Sb2S2Se (R-3m), As substituting for Se, 1 in 7; HSE06+D3(BJ); calculated maximum gap around the Fermi energy 0.867 eV; calculated HOMO-LUMO gap 0.000 eV; vs observed: Sb2S2Se (alloy, Pnma): band gap = 1.42 eV (film, optical transmission)
CaO2 (calcium peroxide) (#63); r2SCAN; principal component of the electric field gradient at the calcium site 1.24 ×10²¹ V/m²; quadrupole asymmetry parameter for calcium 0.77; modulus of the calcium nuclear quadrupole coupling e²Qq/h 1.22 MHz; highest ν_NQR(Ca) 0.245 MHz; principal component of the electric field gradient at the oxygen site 30.1 ×10²¹ V/m²; quadrupole asymmetry parameter for oxygen 0.04
Rb2S5 (rubidium pentasulfide) (#19); r2SCAN+rVV10; C44 6.7 GPa; C55 7.0 GPa; C66 8.4 GPa
Nb3Ru4Cu (#139); r2SCAN; EPC constant λ 0.50; relative contribution of the three lowest phonon branches to λ 15 %; superconducting transition temperature 1.4 K; superconducting Tc from anisotropic theory 2.9 K; McMillan superconducting critical temperature 1.5 K; Allen–Dynes T_c 1.6 K
CdAs2(100) (I4_122) covered by Ar(111) (Fm-3m); r2SCAN+rVV10; work of separation 0.171 J/m^2; minimum distance across the interface d_min 3.67 angstrom; dipole potential step across the interface -0.201 eV
Ir3Si(101) (I4/mcm) covered by Zr2Ni(110) (I4/mcm); r2SCAN+rVV10; work of separation 5.70 J/m^2; minimum distance across the interface d_min 2.67 angstrom; contact potential -1.63 eV
HfZr2Mn9 (#156); r2SCAN; maximum integrated spin magnetization within an atomic sphere 4.04 μ_B
LiTa2N3 (#193); r2SCAN; E_form -1.35 eV per atom
Zr(PO4)F (#15), 300 K; r2SCAN; Λ_median of heat-carrying phonons 23 nm; median v_g of heat-carrying phonons 3.4 km s⁻¹; median relaxation time τ of the heat carriers 5.9 ps
NbMo4PtAl2 (Pm); HSE06; volume 15.3 Å^3/atom
La2CuGa3 (#25); r2SCAN; modulus of elasticity in shear 29.4 GPa; Young's modulus 77.2 GPa; lateral contraction ratio ν 0.32; crystal density 6.51 g cm⁻³; bulk modulus B 67.8 GPa; universal elastic anisotropy (A_U) 0.53
LaRh6Ge4 (#187); r2SCAN; N_5d(E_F) of La in states/(eV·La atom) 0.32; N_4f(E_F) of La in states/(eV·La atom) 0.044; N_4d(E_F) of Rh in states/(eV·Rh atom) 0.42; N_4s(E_F) of Ge in states/(eV·Ge atom) 0.045; N_4p(E_F) of Ge in states/(eV·Ge atom) 0.14
Y4In3GaO12 (#2); r2SCAN; volume 12.5 Å^3/atom
Mg7InSn2 (I4/mmm); r2SCAN; electron occupation of the 5p subshell per tin atom 4.5; DOS-weighted average of E − E_F over occupied Sn 5p states -2.86 eV
PaHCl (#166); r2SCAN+rVV10; hyperbolic bandwidth 0.06 eV; mean interband ε″ (800–2500 nm) 19
3R-AgScO2; r2SCAN; calculated lowest direct band-gap energy E_dir 3.259 eV
HfZr3O8 (C222), Y substituting for Zr (site 1 of 2), 1 in 12; PBEsol (remark: doubtful: the moment doesn't fit the electron count, so bands are partly filled on this k-mesh); total spin magnetic moment of the cell 0.893 μ_B; maximum atom-resolved spin moment 0.086 μ_B
Nb2B (#87); r2SCAN; modulus of elasticity in shear 133 GPa; Young's modulus 333 GPa
half-Heusler TiRhSb; r2SCAN; mean static relative permittivity ε_s 25.7; mean polar phonon frequency 34 meV; mean phonon energy 23 meV
Zr4Ta3TiGe4 (#121); HSE06; volume 18.4 Å^3/atom
Sn3WO6 (#15); r2SCAN+rVV10; bulk elastic modulus 34 GPa
Y3WO6(BO3) (#173); r2SCAN; wavenumber of the most intense infrared band 1344 cm⁻¹; intensity of the strongest IR band 2360 km/mol; total IR intensity 13416 km/mol; highest polar LO phonon frequency 1382 cm⁻¹
La6RhCl11 (#12); r2SCAN+rVV10; electron occupation of the 5d subshell per lanthanum atom 1.7; lanthanum 5d band centre (filled states only, valence band top at zero) -3.53 eV; electron occupation of the 4f subshell per lanthanum atom 0.2; lanthanum 4f band centre (filled states only, valence band top at zero) -3.53 eV; electron occupation of the 4d subshell per rhodium atom 8.1; rhodium 4d band centre (filled states only, valence band top at zero) -2.68 eV
zircon-type YAsO4 (I41/amd), O vacancy; r2SCAN with HSE06 band edges (remark: further charges may be stable); charge-state transition level (2+/+) referenced to the VBM 1.73 eV; charge-state transition level (2+/+) under the CBM 4.39 eV; charge-state transition level (+/0) referenced to the VBM 1.81 eV; charge-state transition level (+/0) under the CBM 4.30 eV